When anti-Th3P4-type La₄Sb₃ is calculated with r2SCAN+rVV10, the EFG Vzz (La) is -5.43 ×10²¹ V/m², the lanthanum electric field gradient (EFG) asymmetry parameter is 0.00, the La NQCC (absolute value) is 27.1 MHz, the highest NQR transition frequency for La is 5.80 MHz, the EFG Vzz (Sb) is 6.67 ×10²¹ V/m² and the antimony electric field gradient (EFG) asymmetry parameter is 0.00.

When the Cuᵢ[0] defect in CsBiO₂ (C2/c, no. 15) (supercell size: 32 atoms) is calculated with HISS, the calculated max. energy gap near EF is 1.567 eV, the calculated HOMO-LUMO gap is 1.567 eV, the net spin magnetisation per cell is 1 Bohr magnetons and the maximum atom-resolved spin moment is 0.197 Bohr magnetons.

When the O 1s core level of Sr3V2O8 (R-3m) is calculated with HSE, the VBM-referenced binding energy (BE) is 526.32 eV.

When CdInPTe (R3m, no. 160) is calculated with GGA-PBEsol, the C44 is 16.97 GPa, the νH is 0.324, the vL (polycrystal) is 3.803 km s⁻¹, the S-wave velocity of the polycrystalline material is 1.942 km s⁻¹ and the Debye temperature from elastic constants is 209.9 K.

We ran r²SCAN on Ru₂AlSi₂ (P3̄m1, no. 164) and found that its frequency of the lowest Γ-point optical mode (negative values denote imaginary frequencies) is 133.8 cm-1.

We ran r2SCAN+U on Sr3MnSi2O8 (P-3m1) and found that its average manganese spin moment with its induced spin polarisation included is 5 Bohr magnetons.

When CsNbO₃ (R3m, no. 160) is calculated with r2SCAN+D3(BJ)-ATM, the atomic volume is 15.2 A^3/atom. Experimentally, CsNbO3 (P21/c) has a volume of 18.67 Å³/atom (diffraction).

When Ag₂C₂N₂TeSe (P3m1, no. 156) is calculated with MACE-MPA-0 (machine-learned potential), the E_form is 0.27 eV/atom.

We ran r²SCAN on LaMgZn₁₇ (R3m, no. 160) and found that its bulk elastic modulus is 82 GPa.

We ran r2SCAN+SOC on n-type conduction in GaGeAsSe (P3m1, no. 156) (remark: The undoped crystal's own electrons and holes change the coefficient by 10 μV/K or more up to 10¹⁸ per cm³ at 900 K, and the second set's often at heavier doping and lower temperature too. Those values hang on the gap, and on giving electrons and holes the same relaxation time. r2SCAN usually makes a gap too narrow. HSE06 gives these bands a gap of 1.10 eV) and found that its Seebeck coefficient at 900 K and a carrier concentration of 1e+18 cm⁻³ is -400 μV/K, its Seebeck coefficient at 900 K and a carrier concentration of 1e+19 cm⁻³ is -465 μV/K, its Seebeck coefficient at 900 K and a carrier concentration of 1e+20 cm⁻³ is -280 μV/K and its Seebeck coefficient at 900 K and a carrier concentration of 1e+21 cm⁻³ is -120 μV/K.

When Fe₃TaO₇ (R3̄m, no. 166) is calculated with r2SCAN+U+rVV10, the atomic volume is 13.5 A^3/atom.

We ran HSE on K3Mg2PaS6 (C2/m) and found that its calculated bandgap energy is 3.42 eV.

When SrYInBr₆ (P3̄1c, no. 163) is calculated with HSE, the calculated minimum direct band gap is 3.99 eV and the calculated band-gap energy (incl. SOC) is 3.75 eV.

We ran r2SCAN+SOC on free holes in rosenhahnite (Ca₃Si₃O₈(OH)₂) (remark: The holes are so heavy that they may hop rather than move in bands, which the calculation assumes) and found that its largest ratio of power factor to scattering time at 300 K is 4.2 ×10¹⁰ W/(m K² s) and its largest ratio of power factor to scattering time at 600 K is 4.1 ×10¹⁰ W/(m K² s).

When the HgI₂(001)/monoclinic ZrO₂(110) heterointerface is calculated with r2SCAN+rVV10 with HSE06 band edges, the valence band step from ZrO₂ to HgI₂ is 0.51 eV and the conduction band step from ZrO₂ to HgI₂ is -2.92 eV.

We ran r²SCAN on La₅Si₃ (P6₃/mcm, no. 193) and found that its electron count per formula unit in the interstitial region is 0.09.

We ran r²SCAN on BaZnGa (P-6m2) and found that its ρλ figure of merit along the worst transport axis is 49.1 ×10⁻¹⁶ Ω m² and its degree of spin polarization of the current is -11 %.

When monoclinic Cu2SiS3 (Cc) is calculated with r²SCAN, the maximum thickness-shear-mode (TSM) coupling coefficient k² is 0.1 %, the max. e31,f (clamped film) is 0.14 C/m2 and the maximum thin-film energy harvesting figure of merit is 0.2 GPa.

When Li₃Ba₆I₁₄ (P3, no. 143) is calculated with r2SCAN+rVV10, the barium 5p occupation number per atom is 6.0, the centre of gravity of the occupied Ba 5p states with respect to the Fermi energy is -16.24 eV, the iodine 5p occupation number per atom is 5.7 and the centre of gravity of the occupied I 5p states with respect to the Fermi energy is -5.42 eV.

When NbAl7 (P2/m) is calculated with GGA-PBEsol, the bulk elastic modulus is 103 GPa.

We ran r²SCAN on Ti6FeAs2 (P-62m) and found that its arsenic 4p occupation number per atom is 3.9 and its centre of gravity of the occupied As 4p states with respect to the Fermi energy is -4.10 eV.

When YTiMnGe₂ (I4̄m2, no. 119) is calculated with r²SCAN (remark: metallic, and in good metals electrons carry most of the heat), the Pugh ratio (K/G) is 1.65, the longitudinal sound velocity is 5.16 km s⁻¹, the transverse wave speed cT is 2.99 km s⁻¹, the Debye sound velocity vD is 3.32 km s⁻¹, the Debye temperature θD is 373 K and the κL,min is 0.88 W/(m·K).

When SrLa₄Al₅ (P4/mmm, no. 123) is calculated with r²SCAN, the lanthanum 5d occupation number per atom is 2.3, the centre of gravity of the occupied La 5d states with respect to the Fermi energy is -1.91 eV, the lanthanum 4f occupation number per atom is 0.2, the centre of gravity of the occupied La 4f states with respect to the Fermi energy is -1.00 eV, the aluminum 3p occupation number per atom is 2.0 and the centre of gravity of the occupied Al 3p states with respect to the Fermi energy is -1.42 eV.

When KIF2 (R-3m) is calculated with r²SCAN, the E_coh per atom is 2.94 eV/atom, the calculated density is 3.28 g/cm³ and the E_form (SOC) is -1.982 eV/atom.